{"formula": "Ba4 O10 Ti3", "sg": "Fmm2", "xc": "GW (G₀W₀@r2SCAN)", "computed Eg (direct) [eV]": 4.45, "VBM quasiparticle weight Z": 0.74, "Z_CBM": 0.75, "computed energy gap including spin-orbit interaction [eV]": 4.12, "computed direct gap Eg,dir with spin-orbit coupling included [eV]": 4.40}
{"formula": "CdZnSn2Sb4", "sg": "I-4", "xc": "HSE06 hybrid DFT", "computed Eg (direct) [eV]": 0.36, "computed energy gap including spin-orbit interaction [eV]": 0.10, "computed direct gap Eg,dir with spin-orbit coupling included [eV]": 0.10}
{"formula": "Al1 Cu2 In1 S3 Te1", "sg": "P1", "xc": "HSE06 hybrid DFT", "computed Eg (direct) [eV]": 1.70}
{"formula": "Li2 O6 Ti1 V2", "sg": "P-1", "xc": "HSE06 hybrid DFT", "computed Eg (direct) [eV]": 2.64}
{"formula": "Ba2PuO3", "sg": "Cmc21", "xc": "HSE06 hybrid DFT", "computed Eg (direct) [eV]": 1.21}
{"formula": "Cs2 P1 Se5", "sg": "P-1", "xc": "HSE06 hybrid DFT", "computed Eg (direct) [eV]": 2.45, "computed energy gap including spin-orbit interaction [eV]": 2.32}
{"formula": "C12H12AgK5N2O22S4", "sg": "P-1", "xc": "HSE06 hybrid DFT", "computed Eg (direct) [eV]": 2.85, "computed energy gap including spin-orbit interaction [eV]": 2.84}
{"formula": "CsCdCmTe3", "sg": "Cmcm", "xc": "HSE06 hybrid DFT", "computed Eg (direct) [eV]": 2.35, "computed energy gap including spin-orbit interaction [eV]": 1.89}
{"formula": "Rb3LuCl6", "sg": "R-3", "xc": "HSE06 hybrid DFT", "computed Eg (direct) [eV]": 6.52, "computed energy gap including spin-orbit interaction [eV]": 6.48}
{"formula": "Ag3 S8 Sn1 Y3", "sg": "R-3m", "xc": "r2SCAN meta-GGA", "computed Eg (direct) [eV]": 0.81, "computed energy gap including spin-orbit interaction [eV]": 0.44}
{"formula": "Cd1 Li2 Se4 Sn1", "sg": "Pna21", "xc": "HSE06 hybrid DFT", "computed Eg (direct) [eV]": 2.51, "measured": "band gap 2.2 eV (powder, diffuse reflectance)"}
{"formula": "Ag1 Cr1 S4 Zr1", "sg": "Imma", "xc": "r2SCAN meta-GGA", "computed Eg (direct) [eV]": 0.88}
{"formula": "EuZnIO6", "sg": "P312", "xc": "HSE06 hybrid DFT", "computed Eg (direct) [eV]": 2.75}
{"formula": "O6 Sn2 Zr1", "sg": "P-31m", "xc": "HSE06 hybrid DFT", "computed Eg (direct) [eV]": 5.02, "computed energy gap including spin-orbit interaction [eV]": 5.02, "computed direct gap Eg,dir with spin-orbit coupling included [eV]": 5.02}
{"formula": "Cl8 Ga2 Li1 Rb1", "sg": "R-3", "xc": "r2SCAN+rVV10", "computed Eg (direct) [eV]": 5.20}
{"formula": "Ag1 Cs1 K2 O2", "sg": "I4/mmm", "xc": "HSE06 hybrid DFT", "computed Eg (direct) [eV]": 2.95, "computed energy gap including spin-orbit interaction [eV]": 2.75}
{"formula": "Ca1 Cu1 Gd1 S3", "sg": "Cmcm", "xc": "HSE06 hybrid DFT", "computed Eg (direct) [eV]": 2.40}
{"formula": "Ba2 Ga1 Se4", "sg": "P21/c", "xc": "HSEsol", "computed Eg (direct) [eV]": 1.91, "measured": "band gap 1.63 eV (UV/vis/NIR diffuse reflectance)"}
{"formula": "tetragonal thallium monosulfide", "sg": "I4/mcm", "xc": "HSE06 hybrid DFT", "computed Eg (direct) [eV]": 1.48, "computed energy gap including spin-orbit interaction [eV]": 1.04, "computed direct gap Eg,dir with spin-orbit coupling included [eV]": 1.24, "measured": "band gap 0.9 eV; TlS (TlS II, α-NaFeO2 type, R-3m): optical gap 1.0 eV (298 K, high-pressure phase retained at ambient pressure, uncertainty 0.1 eV, optical absorption)"}
{"formula": "C14H22N2Sn", "sg": "Cmcm", "xc": "HSE06 hybrid DFT", "computed Eg (direct) [eV]": 3.05, "computed energy gap including spin-orbit interaction [eV]": 2.52, "computed direct gap Eg,dir with spin-orbit coupling included [eV]": 3.03}
{"formula": "Cd1 F6 Pd2", "sg": "P-1", "xc": "r2SCAN meta-GGA", "computed Eg (direct) [eV]": 0.19}
{"formula": "C17H12N2O3", "sg": "Cc", "xc": "HSE06 hybrid DFT", "computed Eg (direct) [eV]": 3.00, "computed energy gap including spin-orbit interaction [eV]": 2.98}
{"formula": "Ba1 S4 Sr1 Zr1", "sg": "I4mm", "xc": "HSE06 hybrid DFT", "computed Eg (direct) [eV]": 1.49, "computed energy gap including spin-orbit interaction [eV]": 1.22}
{"formula": "Bi2 Mg2 Pb1", "sg": "P-3m1", "xc": "HSE06 hybrid DFT", "computed Eg (direct) [eV]": 0.66, "computed energy gap including spin-orbit interaction [eV]": 0.00}